Crystal; Space group; Case; Functional; Result; experiment
In2 Mn1 O5; Pnma; -; r²SCAN+U; "electron occupation of the 3d subshell per manganese atom 4.8; centre of gravity of the occupied Mn 3d states with respect to the top of the valence band -3.84 eV; electron occupation of the 5s subshell per indium atom 0.6; centre of gravity of the occupied In 5s states with respect to the top of the valence band -5.07 eV; electron occupation of the 5p subshell per indium atom 0.7; centre of gravity of the occupied In 5p states with respect to the top of the valence band -3.37 eV"; -
NaI (100) [Fm-3m] covered by BaZnOS (010) [Cmcm]; -; -; r²SCAN+rVV10 with HSE06 band edges; "valence band offset Ev(BaZnOS) − Ev(NaI) 0.485 eV; conduction band offset Ec(BaZnOS) − Ec(NaI) -0.605 eV"; -
AuCu2InSn4; P-3m1; -; MACE-MPA-0 (machine-learned potential); lowest optical phonon frequency at Γ (imaginary shown as negative) 38.62 cm^-1; -
O4 Pb1 Ti1; I4_1md; -; r2SCAN; me* 0.48 m_0; -
Rh7Ga; Fm-3m; -; PBEsol; "lowest optical phonon frequency at Γ (imaginary shown as negative) 115.8 cm^-1; electron-phonon coupling constant λ 0.365; conduction-electron mean free path at 300 K 6.836 nm"; -
Ge4 Os3 Ru1; R3; -; r²SCAN+rVV10; net magnetization 0.0 μB/atom; -
Cr1 O2 Zn1; R-3m; on the lattice of MoZnO2; PBEsol+DMFT; "largest screened d-shell local moment in the paramagnetic phase 2.680 μ_B; largest equal-time local magnetic moment of any d shell 2.903 μ_B"; -
C2 Cu1 Na1; P4/mmm; -1% biaxial strain in the (110) plane; vdW-DF-cx; "E_strain 2.818 meV/atom; average in-plane stress (tensile positive) -2.594 GPa"; -
Hf1 O3 Sr1; Imma; -; r2SCAN; "ΔE_hull 0.0 meV/atom; atomization energy per atom 6.98 eV/atom; density ρ 7.63 g/cm3; ΔHf (incl. SOC) -3.646 eV/atom"; "Hf1 O3 Sr1 (Pnma): formation enthalpy = -1784 kJ/mol (298 K, Kubaschewski's thermochemical tables); Hf1 O3 Sr1 (perovskite): density = 7.74 g/cm³ (from unit-cell volume)"
PdCuZnGa; F-43m; -; r2SCAN; "electron occupation of the 4d subshell per palladium atom 9.4; centroid of the occupied Pd 4d PDOS (EF = 0) -3.76 eV; electron occupation of the 3d subshell per copper atom 9.8; centroid of the occupied Cu 3d PDOS (EF = 0) -3.47 eV; electron occupation of the 3d subshell per zinc atom 10; centroid of the occupied Zn 3d PDOS (EF = 0) -7.83 eV"; -
Al2 K1 O6 Sb1; C2/m; -; r2SCAN; atomic volume 14 Å^3/atom; -
MgPtZn; Imma; -; r2SCAN; "unscreened Drude plasma frequency ħω_p 5.96 eV; smallest eigenvalue of the unscreened plasma frequency tensor 4.24 eV; lowest plasmon frequency 12.07 eV; LSPR quality factor −ε′/ε″ (λ = 633 nm) 0.78; solar absorptance of an opaque sample 34 %"; -